Task: estimate the spin-polarised PBE result for a Σ3(112) boundary of Fe containing two B solutes.
Answer: γGB -1.25 J m-2, energy change on solute segregation -1.06 eV per solute, segregation energy of the least favorably bound solute -1.36 eV and grain-boundary expansion eGB 0.600 angstrom

Task: estimate the DFT-r2SCAN result for LiCaC2N in P1.
Answer: density 2.26 g cm⁻³ and cohesive energy per atom 5.21 eV/atom

Q: What does DFT-PBEsol give for tetragonal LaC₂ (remark: without LO-TO splitting)?
A: The maximum zone-center phonon frequency (no LO-TO splitting) is 1656 cm⁻¹.

Task: estimate the DFT-PBEsol result for NbTc₂Ge in Fm3̄m, No. 225.
Answer: electrical resistivity due to phonon scattering at 300 K along the least resistive direction 15.94 μΩ-cm, ratio of the largest to the smallest principal resistivity 1.00, resistivity due to phonon scattering at 77 K, calculated with Ziman's formula 2.08 μΩ-cm, phonon-limited TCR at 300 K 0.371 % per K, electron momentum relaxation time at 300 K (Drude model) 15.9 fs and Drude plasma frequency ωp from PBEsol 4.39 eV

Q: What does PET-OMAD-S (machine-learned potential) give for RuSe₂ in Pa3̄, No. 205 (remark: without LO-TO splitting)?
A: The maximum zone-center phonon frequency (no LO-TO splitting) is 271 cm⁻¹.

Task: estimate the r2SCAN+rVV10 result for Be3Te2I2 in P-4m2.
Answer: density 4.92 g cm⁻³, energy above the lowest-energy combination of other phases 13 meV per atom and cohesive energy per atom 3.32 eV/atom

Task: estimate the r2SCAN+rVV10 result for K₄NaAs₂ in R3̄m, No. 166 (remark: the magnetic order is undecided).
Answer: magnetization M 0.1 μ_B/atom

Q: What does G₀W₀@r2SCAN, before the exciton give for La₂TiO₃S₂ in Cm, No. 8?
A: The one-shot GW bandgap before subtracting the exciton binding energy is 3.67 eV.

Q: What does DFT-r2SCAN give for RbKSrWO₅ in Ama2, No. 40?
A: The magnetization M is 0.0 μ_B/atom.

Task: estimate the DFT-HSE06 result for SrMg3O4 in I-42m.
Answer: calculated minimum vertical gap between the valence and conduction bands 4.67 eV and density 3.60 g cm⁻³

Task: estimate the PBEsol result for AlN: AlN with 1 Sc and 2 H added, and 1 Al removed, in charge state +2, structure a30952.
Answer: E − E_initial 0.65 eV

Q: What does PBE+rVV10L give for TiMoAlC in P-3m1 (+1% biaxial strain in the (0001) plane)?
A: The average DOS within approximately ±0.2 eV of the Fermi level is 0.302 states/eV per atom.

Task: estimate the DFT-PBE result for BAsO₃ in R3, No. 146.
Answer: calculated minimum vertical gap between the valence and conduction bands 4.78 eV

Q: What does r2SCAN+rVV10 give for CsNb₄Br₁₁ in Pmma, No. 51?
A: The density is 5.30 g cm⁻³, the energy above the lowest-energy combination of other phases is -6 meV per atom and the cohesive energy per atom is 3.99 eV/atom.

Q: What does r2SCAN+rVV10 give for a sheet of In2SeS in Cm (2 layers)?
A: The cleavage energy is 0.2 J m-2.

Q: What does DFT-r2SCAN give for Y₂Mn₃Fe in R3̄m, No. 166?
A: The density is 5.70 g cm⁻³, the energy above the lowest-energy combination of other phases is 85 meV per atom, the cohesive energy per atom is 3.75 eV/atom and the DOS at EF is 0.88 per eV per atom.

Q: What does DFT-PBE give for NbAl₂Ir in P4/mmm, No. 123?
A: The volume per atom is 15 Å³/atom.

Q: What does DFT-HSE06 give for Pt₂SeBr₂ in I4̄m2, No. 119?
A: The calculated E_gap is 2.0 eV.

Task: estimate the DFT-PBE result for La₂Mo₃O₁₂ in C222, No. 21.
Answer: volume per atom 21 Å³/atom
As measured, La2Mo3O12 (C2/c) has a volume of 15.21 Å³/atom (diffraction).

Task: estimate the DFT-r2SCAN result for Cu2MgSnS4 in I-42m.
Answer: magnetization M 0.0 μ_B/atom

Task: estimate the DFT-r2SCAN result for YPtGe₂ in Immm, No. 71.
Answer: square root of the Fermi-surface average of v_F² 5.60 10⁵ m/s and anisotropy ratio of the plasma frequency (max/min) 1.71

Task: estimate the r2SCAN+U result for Na4Cr3F12 in P42/n.
Answer: density 3.30 g cm⁻³ and energy above the lowest-energy combination of other phases 53 meV per atom

Q: What does DFT-HSE06 give for In₂GaS₃ in Cm, No. 8?
A: The calculated E_gap is 2.3 eV.

Task: estimate the DFT-PBEsol result for zinc-blende BeS in F-43m (-1.5% uniaxial strain along [111]).
Answer: bulk modulus 101 GPa
Experiment gives unstrained BeS (F-43m) a bulk modulus of 105 GPa.